Tb3Ni6Ga2 in Im-3m, no. 229 by r2SCAN => modulus of rigidity 55 GPa, modulus of elasticity 142 GPa
half-Heusler NbRuSb in F-43m by r2SCAN => modulus of rigidity 73.2 GPa, modulus of elasticity 194 GPa, Poisson ratio (ν) 0.32, D_calc 8.96 g/cc, incompressibility K 182 GPa, universal anisotropy index A^U 0.00
Sc4Ir3Zn in I4/mmm, no. 139 by r2SCAN => modulus of rigidity 64.1 GPa, modulus of elasticity 169 GPa, Poisson ratio (ν) 0.31, D_calc 10.1 g/cc, incompressibility K 151 GPa, universal anisotropy index A^U 0.23
In5Sn2Bi5 in C2/m by r²SCAN+rVV10 => modulus of rigidity 6.3 GPa, modulus of elasticity 18.2 GPa, Poisson ratio (ν) 0.43, D_calc 8.91 g/cc, incompressibility K 45.8 GPa, universal anisotropy index A^U 4.4
ThCu3 in Pmmn, no. 59 by r2SCAN => modulus of rigidity 18 GPa, modulus of elasticity 50 GPa
LiSCN (lithium sulfocyanate) in Pnma, no. 62 by r2SCAN => modulus of rigidity 12.8 GPa, modulus of elasticity 32.3 GPa, Poisson ratio (ν) 0.26, D_calc 1.79 g/cc, incompressibility K 22.6 GPa, universal anisotropy index A^U 1.7
K2MgSb in P4/nmm, no. 129 by PBEsol => modulus of rigidity 8 GPa, modulus of elasticity 19 GPa
Sc2BiTe in R-3m by r²SCAN+rVV10 => modulus of rigidity 39 GPa, modulus of elasticity 97 GPa
RhPtGe2 in Pmn2_1, no. 31 by r2SCAN => modulus of rigidity 81.2 GPa, modulus of elasticity 211 GPa, Poisson ratio (ν) 0.30, D_calc 11.7 g/cc, incompressibility K 170 GPa, universal anisotropy index A^U 0.18
Si2S3 in Pnma by r²SCAN+rVV10 => modulus of rigidity 19 GPa, modulus of elasticity 46 GPa
Mn23B6 in Fm-3m, no. 225 by r2SCAN => modulus of rigidity 99 GPa, modulus of elasticity 225 GPa
Sc3As2Se in Immm, no. 71 by r2SCAN => modulus of rigidity 62.5 GPa, modulus of elasticity 152 GPa, Poisson ratio (ν) 0.22, D_calc 4.92 g/cc, incompressibility K 90.5 GPa, universal anisotropy index A^U 0.38
Sc2Pd2Zn3 in C2/m, no. 12 by r2SCAN => modulus of rigidity 36.9 GPa, modulus of elasticity 99.5 GPa, Poisson ratio (ν) 0.35, D_calc 7.07 g/cc, incompressibility K 108 GPa, universal anisotropy index A^U 0.89
LiCaPdAgSb2 in R3m, no. 160 by PBEsol => modulus of rigidity 17 GPa, modulus of elasticity 46 GPa
NaMgZnBeScSe5 in P1, no. 1 by r2SCAN => modulus of rigidity 32 GPa, modulus of elasticity 81 GPa
Lu2O3 (lutetium sesquioxide) in R-3c, no. 167 by r2SCAN => modulus of rigidity 76.0 GPa, modulus of elasticity 198 GPa, Poisson ratio (ν) 0.30, D_calc 9.72 g/cc, incompressibility K 162 GPa, universal anisotropy index A^U 0.15; vs measured: Lu2O3 (Ia-3): Poisson's ratio = 0.287 (293 K), density = 9.4 g/cm³ (powder), bulk modulus = 161 GPa (powder, sonic resonance); Lu2O3 (Mn2O3 type, Ia-3): shear modulus = 69.31 GPa (polycrystal, 293 K, 96% dense, resonance); Lu2O3 (cubic, Ia-3): Young's modulus = 180 GPa